Task: estimate the SevenNet-0+D3(BJ) (machine-learned potential) result for iridium tin selenide (IrSnSe) (#14).
Answer: lowest optical phonon at the zone centre (negative if imaginary) 48.46 cm⁻¹

Task: estimate the DFT (r2SCAN) result for CaCu5-type ThIr5.
Answer: permittivity at 633 nm (ε1) -14 and permittivity at 633 nm (ε2) 21

Task: estimate the r2SCAN+rVV10 result for cesium lead magnesium iodide (Cs2PbMgI6) (#225).
Answer: band centre from the valence band top (filled shells, I 5p) -1.22 eV

Task: estimate the r2SCAN+rVV10 with HSE06 band edges result for arsenic on the gallium site in CuAu-type InGaAs2 (defect formation energy minimized over growth conditions).
Answer: formation energy with Fermi level in mid gap 1.16 eV

Task: estimate the TM result for SbS2 (#12) (remark: doubtful: it includes the strain energy of another functional's geometry).
Answer: energy of formation -0.31 eV/atom

Task: estimate the WC result for strontium bismuth bromide (Sr3BiBr3) (#221).
Answer: lowest optical phonon at the zone centre (negative if imaginary) 36.62 cm⁻¹

Q: What does DFT (r2SCAN) give for Sr2AgIn4Al3 intermetallic (#115)?
A: The unscreened plasma energy of free electrons is 4.32 eV, the least unscreened plasma energy over polarisations is 2.26 eV, the lowest plasmon is 11.57 eV, the sunlight absorbed by an opaque piece is 39 %, the daylight through a 10 nm film is 16 % and the width of hyperbolic range is 0.00 eV.

Q: What does DFT (r2SCAN) give for Cs2PdF6 (P-3m1)?
A: The volume is 18.5 Å³/atom.
In experiments on Cs2PdF6 (Fm-3m), the volume is 20.25 Å³/atom (diffraction).

Task: estimate the DFT (r2SCAN) result for Li4Sr3Si2N6 (#12) (at T = 300 K).
Answer: frequency below which heat is carried (50%) 78 cm-1 and frequency below which heat is carried (90%) 350 cm-1

Task: estimate the hybrid DFT (HSE06) result for copper magnesium vanadium oxide (CuMg4V2O10) (#12).
Answer: theoretical band gap 1.80 eV

Q: What does r2SCAN+D3(BJ)-ATM give for a titanium dopant on an indium site in MgAg2InF7 weberite (1 of 4 replaced) (remark: doubtful: the moment doesn't fit the electron count, so bands are partly filled on this k-mesh)?
A: The net spin moment of the cell is 0.889 μB and the largest spin moment on one atom is 0.642 μB.

Task: estimate the DFT (r2SCAN) result for a (110)-oriented surface of titanium nickel aluminum nitride (Ti3NiAl2N) (#227) (top layer half a plane of Al, then Ti2NiAl2N).
Answer: work function 3.95 eV

Task: estimate the r2SCAN+rVV10 result for a neutral protactinium vacancy in protactinium chloride (PaCl4) (#141) (in the protactinium-rich limit).
Answer: unrelaxed formation energy 10.10 eV and change of net moment 3 μB

Task: estimate the HSE12s result for Mo3Rh intermetallic (#223).
Answer: theoretical band gap 0.00 eV

Task: estimate the DFT (PBEsol) result for TaWRu3Co3 (P4mm).
Answer: elastic constant C33 434.5 GPa, elastic constant C44 204.2 GPa, Poisson's ratio (Hill average) 0.278, longitudinal speed of sound in a polycrystal 6.113 km/s, transverse speed of sound in a polycrystal 3.392 km/s and elastic Debye temperature 480.7 K

Task: estimate the DFT (r2SCAN) result for LaY3Mg2 (P4/mmm).
Answer: field gradient Vzz (La) -5.53 ×10²¹ V/m², field gradient's asymmetry (La) 0.00, quadrupole coupling size (La) 27.5 MHz, highest NQR line (La) 5.90 MHz and field gradient's asymmetry (Mg) 0.00